{"compound": "beryllium zinc bromide (BeZnBr₄)", "space_group": "I222, orthorhombic", "method": "HSE06+BSE", "binding energy of the lowest direct exciton [eV]": 0.996, "energy of the lowest bright exciton [eV]": 4.452, "refractive index at 589 nm with excitons": 1.934}
{"compound": "SnNiTeO₆", "space_group": "P3̄1c, trigonal", "method": "r2SCAN+U", "mean spins with what they induce (Ni) [μB]": 2}
{"compound": "calcium iridium oxide (Ca₂Ir₂O₇)", "space_group": "Fd3̄m, cubic", "system": "(100) surface, 3 O (out of 5 O) termination above O", "method": "r2SCAN", "work function [eV]": 6.24}
{"compound": "SrGe₂F₆", "space_group": "C2/c, monoclinic", "method": "r2SCAN", "mean on site force constant (Sr) [N/m]": 111, "mean on site force constant (Ge) [N/m]": 247, "mean on site force constant (F) [N/m]": 101}
{"compound": "intermetallic TbCu₄Au", "space_group": "F4̄3m, cubic", "system": "(100) surface, a half-occupied layer of Cu termination above Tb", "method": "r2SCAN", "work function [eV]": 3.66}
{"compound": "Ca3Ga3TaSi2O14", "space_group": "P321", "method": "LAK", "isotropic shear modulus [GPa]": 35.9, "isotropic Young's modulus [GPa]": 97.2, "isotropic Poisson's ratio": 0.355, "elastic constant C11 [GPa]": 157, "elastic constant C12 [GPa]": 78.0, "elastic constant C13 [GPa]": 80.3, "experiment": "C11 = 159.8 GPa (4.2 K, ultrasonic pulse-echo), C12 = 83.15 GPa (4.2 K, ultrasonic pulse-echo), C13 = 77.6 GPa (296 K, at constant electric field)"}
{"compound": "amorphous Sn55Zn30In15 oxide", "method": "r2SCAN with HSE06's shift", "remark": "a learned potential made the glass", "refractive index at 633 nm": 2.094}
{"compound": "stannite CoCu₂GeS₄", "method": "r2SCAN", "nearest neighbours (Ge–S) [Å]": 2.26, "nearest neighbours (Cu–S) [Å]": 2.27, "nearest neighbours (Co–S) [Å]": 2.29}